Computed values

crystal  space group  case  experimental value  functional  average volume per atom [A^3/atom]
NbCo4Al5  P4/mmm  -  -  PET-OMat-S (machine-learned potential)  12.6
Au<sub>4</sub>Li<sub>3</sub>  No. 71  -  -  PBEsol  15.2
sulvanite-type Cu<sub>3</sub>NbTe<sub>4</sub>  -  -  -  r2SCAN  26.4
Cs<sub>2</sub>AlP<sub>3</sub>O<sub>10</sub>  No. 14  -  -  r2SCAN  16.4
cubic CdO<sub>2</sub>  No. 205  -  -  r2SCAN  12.5
HfNi<sub>6</sub>Ge<sub>6</sub>  No. 191  ε<sub>biax</sub> = +1.5% in the (0001) plane  -  r2SCAN  13.5
C<sub>2</sub>HgN<sub>2</sub>  No. 122  under 1 GPa pressure  C2HgN2 (I-42d) at ambient pressure: volume = 20.64 Å³/atom (diffraction)  HSE06+D3(BJ)  18.8
MgHg<sub>3</sub>S<sub>2</sub>SeTe  No. 8  -  -  HISS  27.8
Cu<sub>3</sub>SeS  No. 40  -  -  r2SCAN  20.5
Cs2PbCd2Se4  C2/m  -  -  r2SCAN+rVV10  32.5
TiNb4Tc5  P4/mmm  -  -  r2SCAN  15.8
RbMgH<sub>2</sub>F  No. 123  -  -  LDA  12.7
Mo<sub>3</sub>PtNi<sub>2</sub>  No. 65  -  -  PBEsol  13.5
ordered Si<sub>0.5</sub>Ge<sub>0.5</sub>  No. 53  -  -  AM05  21.5
Ta4AuAlC2  P-6m2  -  -  r2SCAN  14.6
CuP<sub>2</sub>  No. 14  -  volume = 16.14 Å³/atom (diffraction)  PBE  16.3
Sc5Bi4Se  Immm  -  -  PBEsol  24.9
CdHg<sub>4</sub>Zn<sub>3</sub>Te<sub>8</sub>  No. 156  -  -  r2SCAN+D4  32.4
CoNb<sub>2</sub>Se<sub>6</sub>  No. 12  -  -  r2SCAN+rVV10  21.8
Rb<sub>2</sub>InRhO<sub>4</sub>  No. 164  -  -  r2SCAN  14.4
BaSrZrO<sub>4</sub>  No. 12  -  -  r2SCAN  16.1
cubic perovskite BaNbO3  Pm-3m  at 3 GPa  BaNbO3 (Pm-3m) at ambient pressure: volume = 13.18 Å³/atom (diffraction)  vdW-DF-cx  13.5
SbAs  No. 160  -  SbAs (R-3m): volume = 25.35 Å³/atom (diffraction)  PBE0  26.4
CdZrN<sub>2</sub>  No. 156  -  -  r2SCAN  13.9